Simulation summary

r2SCAN run on monoclinic Zr6NbRh2 in C2/m, #12 finished: average volume per atom = 20.0 Å^3/atom
PET-OMat-S (machine-learned potential) run on trigonal PbHgS2 in P3m1, #156 finished: average volume per atom = 27.7 Å^3/atom
r2SCAN+SOC run on orthorhombic Ti2AuB2 in Cmmm, #65 finished: average volume per atom = 11.7 Å^3/atom
r2SCAN run on triclinic AgGeSiAsP2 in P1, #1 finished: average volume per atom = 21.0 Å^3/atom
r2SCAN run on monoclinic Au2B2Se3S in C2, #5 finished: average volume per atom = 18.1 Å^3/atom
r2SCAN run on orthorhombic LaPt4Ga in Cmmm, #65 finished: average volume per atom = 18.4 Å^3/atom
r2SCAN+rVV10 run on monoclinic BeSnN2 in P21, #4 finished: average volume per atom = 11.2 Å^3/atom
SevenNet-l3i5 (machine-learned potential) run on rock-salt barium oxide, -1.2% biaxial strain parallel to (001) finished: average volume per atom = 21.8 Å^3/atom
SCAN+rVV10 run on rhombohedral NiMn in R-3m, #166 finished: average volume per atom = 11.8 Å^3/atom; vs observed: NiMn (P4/mmm): volume = 11.89 Å³/atom (diffraction)
r2SCAN run on tetragonal SrMnIrAs2 in I-4m2, #119 finished: average volume per atom = 20.2 Å^3/atom
r2SCAN run on orthorhombic Y5TiZn6 in Immm, #71 finished: average volume per atom = 21.2 Å^3/atom
HSEsol run on monoclinic Cd31TeSe24S8 in Cm, #8 finished: average volume per atom = 27.3 Å^3/atom